Calculated properties

When Ag₃Ta₄O₁₂ [Im3̄, #204] is calculated with DFT-r2SCAN, the formation energy is -2.32 eV per atom.
When Y₂Rh₃PtSi₄ [Ibam, #72] is calculated with DFT-r2SCAN, the formation energy is -1.17 eV per atom.
We ran MACE-MPA-0 (machine-learned potential) on CoTiCu2 [Pmmm] and found that its formation energy is 0.00 eV per atom.
We ran DFT-r2SCAN on Na₄Bi₂O₅ [P3̄m1, #164] and found that its formation energy is -1.38 eV per atom.
When half-Heusler MgNiBi is calculated with DFT-r2SCAN, the formation energy is -0.21 eV per atom.
When NbVO5 [Pmn21] is calculated with r2SCAN+D4, the formation energy is -2.69 eV per atom.
When KO₃Cl phase II is calculated with DFT-r2SCAN, the formation energy is -0.83 eV per atom. Measurements on KO3Cl (monoclinic, P21/m) find a formation enthalpy of -93.5 kcal/mol, or -0.8109 eV/atom (298 K).
We ran DFT-PBEsol on V₂MoB₆ [R3̄m, #166] and found that its formation energy is -0.64 eV per atom.
When InBPSb [P3m1, #156] is calculated with DFT (LDA), the formation energy is 0.14 eV per atom.
When ScGaSeS₂ [Pmn2₁, #31] is calculated with DFT-r2SCAN, the formation energy is -1.46 eV per atom.
When Ca₂Hf₅O₁₂ [P1, #1] is calculated with DFT-PBE, the formation energy is -3.35 eV per atom.
We ran DFT-r2SCAN on Cu3SbTe4 [I-42m] and found that its formation energy is -0.09 eV per atom.
When CaCuP [P6₃/mmc, #194] is calculated with r2SCAN+rVV10, the formation energy is -1.00 eV per atom.
We ran DFT-PBE on Re₂B₃ [R3̄m, #166] and found that its formation energy is -0.26 eV per atom.
We ran DFT-r2SCAN on Sr₂ZrGeO₆ [P6₃/mmc, #194] and found that its formation energy is -3.02 eV per atom.
When N₂H₃I₃ [P2₁/m, #11] is calculated with r2SCAN+D4, the formation energy is 0.11 eV per atom. As measured, N2H3I3 (Pnma) has a formation enthalpy of 146 kJ/mol (298 K).
When RuNiSi4 [P4/mmm] is calculated with DFT-PBE, the formation energy is -0.34 eV per atom.
When ordered ZrI₀.₅Br₁.₅ [P6̄m2, #187] is calculated with r2SCAN+rVV10, the formation energy is -1.37 eV per atom.
When NaHoTi2O6 [Pmc21] is calculated with DFT-r2SCAN, the formation energy is -3.37 eV per atom.
We ran DFT (LDA) on HfW2ZrSi4 [Pm] (remark: doubtful: it includes the strain energy of another functional's geometry) and found that its formation energy is -0.44 eV per atom.
When Zr₂Al₃ [Fdd2, #43] is calculated with DFT-r2SCAN, the formation energy is -0.57 eV per atom. In the lab, Zr2Al3 (Fdd2) shows a formation enthalpy of -270 kJ/mol (Knudsen effusion).
When Pb₂(BO₃)F [R3, #146] is calculated with DFT-r2SCAN, the formation energy is -2.00 eV per atom.
We ran r2SCAN+rVV10 on platinum(II) iodide (PtI₂) [R3̄, #148] and found that its formation energy is -0.06 eV per atom. In experiments on PtI2 (phase not stated), the formation enthalpy is -17.15 kJ/mol, or -0.05926 eV/atom (298 K).
When Rh₃AlC [Pm3̄m, #221] is calculated with DFT-r2SCAN, the formation energy is -0.28 eV per atom.
When SrReCdH7 [Imm2] is calculated with DFT-r2SCAN, the formation energy is -0.21 eV per atom.
We ran DFT-PBEsol on VWSi [F4̄3m, #216] and found that its formation energy is 0.56 eV per atom.
When LiGeI3 [R3m] is calculated with r2SCAN+D4, the formation energy is -0.69 eV per atom.
We ran DFT-r2SCAN on Ca₂PdH₅ [I4mm, #107] and found that its formation energy is -0.56 eV per atom.
When α-beryllium sulfate is calculated with SCAN, the formation energy is -2.09 eV per atom. Experiment gives BeSO4 (I-4) a formation enthalpy of -288.05 kcal/mol, or -2.0818 eV/atom (α, 298 K).
When W₄TcP₅ [P6̄m2, #187] is calculated with DFT-r2SCAN, the formation energy is -0.44 eV per atom.
We ran r2SCAN+rVV10 on BaAg₂Se₂ [Pnma, #62] and found that its formation energy is -1.05 eV per atom.
We ran r2SCAN+rVV10 on SeO2 [Pbcm] and found that its formation energy is -0.72 eV per atom. In the lab, SeO2 (P42/mbc) shows a formation enthalpy of -56.33 kcal/mol (298 K).